Mg2Pb3S5 [R-3m, rhombohedral], uniaxial [1-100] strain of -1% | PBEsol | lowest optical phonon frequency at Γ (imaginary shown as negative): 39.23 cm⁻¹
WRuSi2 [P-6m2] | PBEsol | lowest optical phonon frequency at Γ (imaginary shown as negative): 161.8 cm⁻¹ | ab-plane electron-phonon resistivity at room temperature: 19.92 μΩ·cm | c-axis ρe-ph at room temperature: 59.09 μΩ·cm | dimensionless electron–phonon coupling λel-ph: 0.477 | electronic mean free path at room temperature: 5.829 nm
Al2Ga2PAs3 [Pmm2] | HSE06 | lowest optical phonon frequency at Γ (imaginary shown as negative): 72.64 cm⁻¹
AgLa2Y [P4/mmm, tetragonal] | PET-OMAD-S (machine-learned potential) | lowest optical phonon frequency at Γ (imaginary shown as negative): -39.14 cm⁻¹
ZnO2 [Pa-3, cubic] | r2SCAN | lowest optical phonon frequency at Γ (imaginary shown as negative): 131.9 cm⁻¹
LaIrGaSi [Cmcm, orthorhombic] | MACE-MPA-0 (machine-learned potential) | lowest optical phonon frequency at Γ (imaginary shown as negative): 49.18 cm⁻¹
Mg2Hg4Se3S3 [P1, triclinic] | r2SCAN | lowest optical phonon frequency at Γ (imaginary shown as negative): 23.22 cm⁻¹
MoOBr2I2 [C2/m, monoclinic], (001)-plane biaxial strain: +0.75% | rVV10 | lowest optical phonon frequency at Γ (imaginary shown as negative): -99.13 cm⁻¹
Nb5Mo [Cmmm, orthorhombic] | PBEsol | lowest optical phonon frequency at Γ (imaginary shown as negative): 120.4 cm⁻¹
Sr4CdHgAs4 [Cm, monoclinic], (001)-plane biaxial strain: +0.5% | PET-OMat-S (machine-learned potential) | lowest optical phonon frequency at Γ (imaginary shown as negative): 43.89 cm⁻¹
ZnHg3Te4 [P-43m, cubic] | r2SCAN | lowest optical phonon frequency at Γ (imaginary shown as negative): 16.57 cm⁻¹
CuO [P42/mmc] | BEEF-vdW | lowest optical phonon frequency at Γ (imaginary shown as negative): 166.4 cm⁻¹
Ga4AlAs5 [I-4, tetragonal] | HSE06 | lowest optical phonon frequency at Γ (imaginary shown as negative): 94.89 cm⁻¹
2H-WSe2, (0001)-plane biaxial strain: +3% | rVV10 | lowest optical phonon frequency at Γ (imaginary shown as negative): 20.66 cm⁻¹ | mean phonon thermal conductivity κph at a temperature of 300 K: 25.75 W/m-K | κL (⊥ c, 300 K): 37.26 W/m-K | lattice thermal conductivity κL along c at room temperature: 2.719 W/m-K | average lattice thermal conductivity of the isotopically pure crystal at room temperature: 27.22 W/m-K; vs experiment: unstrained WSe2 (P63/mmc): thermal conductivity 2.2 W/(m K) (along c, 295 K, time-domain thermoreflectance), thermal conductivity 40 W/(m K) (in the basal plane, 295 K, time-domain thermoreflectance), thermal conductivity 2 W/(m K) (along c, bulk)
Ta2Nb4C3 [P-3m1, trigonal] | PET-OMAD-S (machine-learned potential) | lowest optical phonon frequency at Γ (imaginary shown as negative): 35.98 cm⁻¹
MgCdPt2In2 [P-4m2, tetragonal], (001)-plane biaxial strain: -1% | PBEsol | lowest optical phonon frequency at Γ (imaginary shown as negative): 74.23 cm⁻¹
CuCdAlS3 [Cm, monoclinic], (001)-plane biaxial strain: -1% | PBEsol | lowest optical phonon frequency at Γ (imaginary shown as negative): 57.43 cm⁻¹
CaNi2GeSi [P4/nmm, tetragonal] | PBEsol | lowest optical phonon frequency at Γ (imaginary shown as negative): 90.74 cm⁻¹
Ga4PAs2Sb [R3m] | GFN1-xTB (tight binding) | lowest optical phonon frequency at Γ (imaginary shown as negative): 27.43 cm⁻¹
LaPtI [P-3m1, trigonal] | rev-vdW-DF2 | lowest optical phonon frequency at Γ (imaginary shown as negative): 44.48 cm⁻¹
Zn6S5Te [Cm, monoclinic], uniaxial [010] strain of -1% | PBEsol | lowest optical phonon frequency at Γ (imaginary shown as negative): 44.15 cm⁻¹
Cs6AgAuO2 [P-6m2, hexagonal] | SevenNet-0 (machine-learned potential) | lowest optical phonon frequency at Γ (imaginary shown as negative): 12.91 cm⁻¹
Cd5Hg2S6Se [Imm2, orthorhombic], uniaxial [100] strain of +2% | HSE06 | lowest optical phonon frequency at Γ (imaginary shown as negative): 25.00 cm⁻¹
Ga8P4As3Sb [P3m1, trigonal] | PBEsol | lowest optical phonon frequency at Γ (imaginary shown as negative): 28.02 cm⁻¹